Simulation summary

- CsNaCdS2 (I-4m2): PET-OMAD-S (machine-learned potential) GH 13.05 GPa, Young's modulus E in the Hill approximation 32.84 GPa, c11 55.29 GPa, c12 12.19 GPa, c13 9.41 GPa, c33 35.81 GPa
- NH4B5O6(OH)4·2H2O (Aea2): HSE06 hybrid DFT calculated VBM–CBM gap 7.53 eV
- rhombohedral ordered Ba₀.₈Sr₀.₂SnO₃ (No. 166): r2SCAN meta-GGA hole effective mass in the ab plane 2.1 m_e, mh* (∥ c) 2.2 m_e
- tetragonal Bi2 Cl1 La1 O4 (No. 123): r2SCAN meta-GGA r2SCAN Eg w/o SOC 1.68 eV [lab value: Bi2 Cl1 La1 O4 (P21/c): band gap = 2.79 eV (powder, optical absorption edge)]
- tetragonal Al3 La4 O10 (No. 139): Meep, on r2SCAN 365 nm extinction ratio as a wire-grid polarizer 1.9 dB, wire-grid polarizer transmittance at 365 nm 89 %
- triclinic Fe1 La4 Ni3 O12 (No. 2): r2SCAN+U magnetization 0.40 T, P(EF) 100 %
- trigonal Mo1 S2 Te4 W2 (No. 156): r2SCAN+rVV10 calculated Eg^SOC 0.00 eV
- Y7ZrSi8O28 (P1): HSE06 hybrid DFT calculated VBM–CBM gap 1.79 eV